Computed values

1. solid hydrogen peroxide (HO): LDA average volume per atom 7 Å^3/atom; vs expt.: volume 8.24 Å³/atom (diffraction)